Calculated properties

Measurements on unstrained PtSe2 (P-3m1) find a volume of 20.18 Å³/atom (diffraction). Within vdW-DF2, sudovikovite (PtSe2) (+1.5% [11-20] uniaxial strain) is found to have a mean atomic volume of 25 Å³ per atom. In the lab, Ba3V4O13 (C2/c) shows a volume of 16.68 Å³/atom (diffraction). monoclinic Ba3V4O13 [C2/c] was studied in HSE06, where its mean atomic volume equals 17 Å³ per atom. tetragonal Cr7Ga [I4/mmm] was studied in MACE-MPA-0 (machine-learned potential), where its mean atomic volume equals 12 Å³ per atom. Experiment gives unstrained CrCoPt2 (P4/mmm) a volume of 13.66 Å³/atom (diffraction). Within MACE-MPA-0 (machine-learned potential), CrCoPt2 [P4/mmm] (+3% biaxial strain in the (001) plane) is found to have a mean atomic volume of 14 Å³ per atom. Measurements on SrSi (Cmcm) find a volume of 27.64 Å³/atom (diffraction). Within PET-OMAD-S (machine-learned potential), CrB-type SrSi is found to have a mean atomic volume of 27 Å³ per atom. trigonal Nb2C [P-3m1] (biaxial ε_∥ = +0.75%, (10-10) plane) was studied in MACE-MPA-0 (machine-learned potential), where its mean atomic volume equals 14 Å³ per atom. When BiScO3 (C2) is measured, the volume is 13.73 Å³/atom (diffraction). Within r2SCAN, rhombohedral BiScO3 [R-3] is found to have a mean atomic volume of 14 Å³ per atom. MnNi5Zn4 [P4/mmm] was studied in r2SCAN, where its mean atomic volume equals 12 Å³ per atom.